We ran DFT (r2SCAN) on LiSc2C (P-3m1) and found that its theoretical density is 2.32 g/cm3 and its cohesive energy Ec is 4.67 eV/atom. When Cs2LiLuCl6 (Fm-3m) is calculated with DFT-PBEsol, the static relative permittivity is 9.7. When sodium aurate (NaAuO2) (C2/m, monoclinic) is calculated with hybrid DFT (HSE06), the average volume per atom is 13.6 Å³ per atom. When Zn2PCl (I-42d) is calculated with DFT (r2SCAN), the average volume per atom is 21.9 Å³ per atom. When C2 Ti1 V1 (R-3m, rhombohedral) is calculated with DFT (r2SCAN), the theoretical density is 5.38 g/cm3, the energy relative to the most stable decomposition products is 35 meV per atom, the cohesive energy Ec is 6.90 eV/atom and the N(EF) is 0.43 per eV per atom. When tetragonal CsAgCl2 is calculated with HSEsol, the E_f is -1.38 eV/atom. When Cu1 Ge1 Mn1 (R3m, rhombohedral) is calculated with DFT (r2SCAN), the maximum local moment m_max is 3.94 Bohr magnetons, the μ_0M_s is 0.97 T, the magnitude of the spin polarization at the Fermi level is 57 % and the energy advantage of parallel spin alignment over the best alternative arrangement is 5 meV per magnetic atom. We ran r2SCAN+D4 on zinc-blende CdTe (F-43m) (-1% biaxial strain in the (110) plane) and found that its average electron effective mass is 0.09 m_e. Experimentally, unstrained CdTe (zincblende, F-43m) has an electron mass of 0.11 m_e (300 K). When F5 Sc1 Sr1 (C2/c, monoclinic) is calculated with DFT (r2SCAN), the net magnetic moment μ is 0.00 Bohr magnetons per atom. When Au1 Ni4 Sc1 (F-43m, cubic) is calculated with DFT (r2SCAN), the E_f is -0.38 eV/atom. When In1 Pd1 (Pm-3m, cubic) is calculated with DFT (r2SCAN), the computed band gap is 0.00 eV. When it is measured, the band gap is 0 eV (B2, a metal, no gap). When stannous sulfide (SnS) (Pnma, orthorhombic) is calculated with vdW-DF-cx, the average volume per atom is 23.5 Å³ per atom. In the lab, it shows a volume of 24.19 Å³/atom (diffraction). When H1 O1 Sc1 (F-43m, cubic) is calculated with r2SCAN+rVV10, the net magnetic moment μ is 0.00 Bohr magnetons per atom. We ran DFT-PBE on F6 Sr2 Zn1 (I4/mmm, tetragonal) and found that its computed minimum direct band gap is 5.71 eV. When O4 Ru1 V1 (Cmmm, orthorhombic) is calculated with DFT-PBE, the net magnetic moment μ is 0.00 Bohr magnetons per atom. We ran DFT (r2SCAN) on BeB2Se4 (I-42m) and found that its shear modulus of elasticity is 61 GPa and its tensile modulus is 147 GPa. We ran hybrid DFT (HSE06) on Ga2 Ge1 S4 (P-3m1, trigonal) and found that its computed minimum direct band gap is 1.88 eV. When CaLaON (F-43m) is calculated with a learned potential, Reuss's bound at 300 K, on a structure that the potential relaxed and DFT didn't, the MLIP-predicted bulk modulus (Reuss average) at 300 K is 104.6 GPa. When a (0001) slab of Cs1 Pt3 (P6_3/mmc, hexagonal) is calculated with DFT-PBE, the work function is 1.84 eV. When germanium-doped GaSb with a dopant concentration of 10^19.7 cm⁻³, annealed at 375 °C after growth at 550 °C, an anion share of 0.5 and a hydrogen partial pressure of 10^−2.5 bar is calculated with VASP (PBEsol), the log10 hole carrier concentration (cm-3) is 19.71, the log₁₀ of the concentration of compensating charges in cm⁻³ is 15.2, the log₁₀ of the solute saturation concentration in cm⁻³ is 20.51 and the dopant supersaturation is -0.397 eV. We ran DFT-PBE on BaEr3O4N (Cmc21) and found that its average volume per atom is 15.4 Å³ per atom. We ran hybrid DFT (HSE06) on Ba2 La1 Nb1 O6 (C2/m, monoclinic) and found that its computed minimum direct band gap is 4.67 eV. We ran r2SCAN+rVV10, for the best-conducting or the mean polarisation on In1 Sb3 Te2 (P-3m1, trigonal) (remark: above a zero of ε1 at 0.20 eV that is too damped to count) and found that its lowest plasmon energy for the most conductive or the average polarisation is 15.80 eV. When rhombohedral lanthanum aluminium oxide is calculated with HSE06@PBE, the computed band gap is 5.94 eV. As measured, it has a band gap of 5.6 eV (perovskite).